Calculations on Zn₂CrTa₂O₈ (P1̄) with r²SCAN+U shifted to the HSE06 gap yield a calculated absorption onset energy minus bandgap of 0.04 eV, a photon energy at which the direct absorption coefficient reaches 10 μm⁻¹ of 3.14 eV, a direct optical absorption coefficient α at λ = 589 nm of 0.00 per μm and a theoretical maximum power conversion efficiency of a 0.5 μm thick solar cell from direct absorption of 9.1 %.
With r²SCAN, we obtain for La₂Fe₂Si₂B (C2/m) a V_zz(La) of 3.08 ×10²¹ V/m², an EFG asymmetry parameter η at the La site of 0.19, a La quadrupolar coupling magnitude of 15.3 MHz, a highest La NQR frequency of 3.27 MHz, a V_zz(Fe) of 3.53 ×10²¹ V/m² and an EFG asymmetry parameter η at the Fe site of 0.84.
Calculations on the 121Sb nuclear gamma resonance (NGR) spectrum of BaPt₆Sb₄ (I4̄2m) with r²SCAN yield a Sb isomer shift relative to InSb of 0.55 mm/s, a quadrupolar coupling constant at the Sb nucleus of 5.37 mm/s, a V_zz(Sb) of -12.2 ×10²¹ V/m² and an EFG asymmetry parameter η at the Sb site of 0.65.
Calculations on Sr₄RhGa (C2/c) with r²SCAN yield a μ_0M of 0.004 T and a spin polarization at the Fermi level of 28 %.
With r²SCAN+rVV10, we obtain for melt-quenched amorphous Hf₀.₆₅Sc₀.₃₅Ox (remark: a learned potential made the glass; this method failed its lab check; its conductivities tend to be low) a vibrational thermal conductivity at 100 K in the Allen–Feldman model of 0.405 W/m·K, a vibrational thermal conductivity at 150 K in the Allen–Feldman model of 0.576 W/m·K, a vibrational thermal conductivity at 200 K in the Allen–Feldman model of 0.705 W/m·K, a vibrational thermal conductivity at 250 K in the Allen–Feldman model of 0.798 W/m·K, a vibrational thermal conductivity at 400 K in the Allen–Feldman model of 0.944 W/m·K and a vibrational thermal conductivity at 500 K in the Allen–Feldman model of 0.988 W/m·K.
Calculations on O on Si's site in Sr3SiO (Pnma) with r²SCAN+rVV10 with HSE06 band edges (remark: further charges may be stable) yield an unpaired electron count at charge +1 of 1 and an unpaired electron count at charge 0 of 0.00.
With r²SCAN with HSE06 band edges, we obtain for substitutional magnesium on the aluminum site (Mg(Al)) in Ba₈Al₁₀O₅(BO₃)₁₂ (P1̄) (crystallographic site 2i, (x, y, z) = (0.4, 0.37, 0.19)) (remark: further charges may be stable) a (0/-1) level relative to the valence band maximum of 1.81 eV and a (0/-1) level's depth below the conduction band minimum of 4.44 eV.
Calculations on ScAl₅N₆ (P31m) with GGA-PBEsol yield a lowest zone-center optical phonon frequency (negative if imaginary) of 222.1 cm-1, an orientationally averaged electronic relative permittivity ε_r,∞ of 5.040, a direction-averaged lattice contribution to the thermal conductivity at 300 K of 73.55 W/m·K, a κ_L (⊥ c, 300 K) of 69.88 W/m·K, a c-axis component of the lattice thermal conductivity tensor at 300 K of 80.90 W/m·K and a directionally averaged lattice thermal conductivity at 300 K without isotope scattering of 73.59 W/m·K.
With r²SCAN, we obtain for Mg₂PdAu (Fm3̄m) a L* (CIELAB colour) of 84, a CIELAB red-green coordinate a* of 6, a CIELAB b* of -2 and a C*_ab of 6.
With r²SCAN, we obtain for Ni₂RhAl₃ (P4/mmm) a ħω_p of 5.67 eV, an RMS Fermi velocity of 6.37 ×10⁵ m/s, a bulk resistivity × electron mean free path of 10.3 ×10⁻¹⁶ Ω m², a minimum plasma energy ħω_p of 5.63 eV, a largest intraband plasma frequency of 5.69 eV and a ρ × λ (best axis) of 9.91 ×10⁻¹⁶ Ω m².
With r²SCAN+rVV10, we obtain for the (001) surface of Zr2SeS3 (Pmn21) (ending in Se over S and, on the other side, ending in 2 S over 2 Zr) a mean specific surface energy of 0.15 J m-2, a cleavage energy of 18.3 meV/Å² and a mean tensile surface stress averaged over in-plane directions of 0.0 N/m.
Calculations on ZrSe2 on WTeS with HSE06 with r²SCAN's spin-orbit shift yield a calculated energy gap of WTeS of 1.649 eV and a calculated energy gap of ZrSe₂ of 1.075 eV.
Calculations on I4/mmm Pt₂Si(100) on top of C2/m Ga₄GeO₈(201̄) with r²SCAN+rVV10 yield a shortest nearest-neighbour distance across the interface of 1.81 Å and an interfacial dipole shift of -0.34 eV.
With r²SCAN, we obtain for RhPd12Pt3 (P4/mmm) a rhodium 4d density of states at the Fermi energy per eV per rhodium atom of 1.60, a palladium 4d density of states at the Fermi energy per eV per palladium atom of 1.27 and a platinum 5d density of states at the Fermi energy per eV per platinum atom of 1.47.
With r²SCAN shifted to the HSE06 gap, we obtain for HgMn(SCN)4 (I-4) a long-wavelength refractive index of 1.98, a high-frequency dielectric constant of 3.92, a n at 589 nm of 2.06, a long-wavelength Δn of 0.225, a Δn(589 nm) of 0.270 and a reciprocal dispersive power of 16.
With HSE12, we obtain for the (010) surface of Ga3PAs2 (Cmc21) (10.2 Å film) an E_vac − E_CBM of 3.51 eV.
With GGA-PBEsol, we obtain for Mo₃Si₄Ge₂ (C2) a V/N of 13.8 Å³/atom.
Calculations on VCoB (P6̄2m) with r²SCAN yield a Curie temperature of 304 K, a mean-field critical temperature of 417 K, a paramagnetic Curie–Weiss temperature of 403 K and a spin wave (SW) bandwidth W_SW of 407 meV.
With HSE06 + SOC, we obtain for CB electrons in SrP₂ (P2₁/c) a (PF/τ)_max (300 K, abs(S) ≥ 100 μV/K) of 3.5 ×10¹⁰ W/(m K² s) and a (PF/τ)_max (600 K, abs(S) ≥ 100 μV/K) of 15 ×10¹⁰ W/(m K² s).
Calculations on Ti₂Ru (P3̄m1) with MACE-MPA-0 (machine-learned potential) yield a V/N of 15.1 Å³/atom.
Calculations on La₂Pt₄Ga₅ (Fmmm) with r²SCAN yield a 4s-projected electron count per Ga site in the occupied bands of 1.1, a band center ε_4s − E_F of occupied Ga states of -7.06 eV, a 4p-projected electron count per Ga site in the occupied bands of 2.1 and a band center ε_4p − E_F of occupied Ga states of -3.60 eV.
With r²SCAN, we obtain for Fe₃Pt₂ (I4/mmm) an unscreened free-carrier plasma energy ħω_p of 6.04 eV, a smallest principal Drude plasma energy ħω_p of 5.45 eV, an α_s (opaque sample) of 37 %, a light transmittance τ_v of a 10 nm layer of 16 %, a hyperbolic spectral bandwidth Δ(ħω) of 0.00 eV and an average interband dielectric loss factor ε″ over the 800–2500 nm band of 26.
With MACE-MPA-0 (machine-learned potential), we obtain for AgSbS₂ (P4mm) a V/N of 23.4 Å³/atom. When AgSbS2 (C2/c) is measured, the volume is 23.17 Å³/atom (diffraction).
Calculations on Ca₃Ge₅ (P6̄2m) with r²SCAN yield a density of states at the Fermi level of 0.36 per eV per atom.